First-principles data

WTeS on MoTeSe by r²SCAN+rVV10 with HSE06 band edges (remark: this method failed a lab check: barrier for holes) => band offset VBM(MoTeSe) − VBM(WTeS) 0.236 eV
2H-SnS2 (space group P-3m1), +2.4% shear strain between [1-100] and [11-20] by TASK => calculated bandgap 2.24 eV; vs observed: unstrained SnS2 (hexagonal, P-3m1): band gap 2.22 eV (300 K)
Y6GaAl5 (space group #65) by r2SCAN => Re εr at 633 nm wavelength -2.0, imaginary part of the relative permittivity at 633 nm 32
C14H11AgN6O3 (space group #2) by r²SCAN+rVV10 => energy above hull (E_hull) 320 meV per atom, cohesion energy 5.03 eV/atom, volumetric mass density 2.05 g cm⁻³
SrGaB2O6 (space group R-3), +1% biaxial strain in the (0001) plane, other dimensions held by PBEsol => softest optical mode frequency at q = 0 (negative if unstable) 119.6 cm-1
EuTiO3 (space group Pm-3m) by r²SCANh => B0 201 GPa; vs observed: bulk modulus 180.9 GPa (cubic perovskite, powder, 300 K, high-pressure x-ray diffraction)
La6Bi2AsSe3 (space group #12) by r²SCAN+rVV10 => product of resistivity and electron mean free path along the least favourable axis 37.2 ×10⁻¹⁶ Ω m²
molybdic anhydride (space group #176), at 300 K by r2SCAN => frequency ω at which the normalized cumulative κL reaches 50% 61 cm-1, frequency ω at which the normalized cumulative κL reaches 90% 441 cm-1